Computed values

BaBeUS4 (space group P2_1/m)
functional: r2SCAN
volume per atom: 23.0 Å^3/atom

NbTcSe4 (space group Cm)
functional: r2SCAN+rVV10
volume per atom: 21.2 Å^3/atom

ZrIrCuIn (space group F-43m)
functional: TM
volume per atom: 16.7 Å^3/atom

CuI (space group P21/m)
functional: r2SCAN+rVV10
volume per atom: 26.3 Å^3/atom
observed: CuI (F-43m): volume 27.74 Å³/atom (diffraction)

BiSc2TaO8 (space group Cmmm)
functional: r2SCAN
volume per atom: 12.4 Å^3/atom

Mg2PtGe (space group P6_3/mmc)
functional: r2SCAN
volume per atom: 17.6 Å^3/atom

Sn5Pb4Si (space group Cm)
functional: optB88-vdW
volume per atom: 38.1 Å^3/atom

HfPd2Au (space group Fmmm)
functional: PBEsol
volume per atom: 16.1 Å^3/atom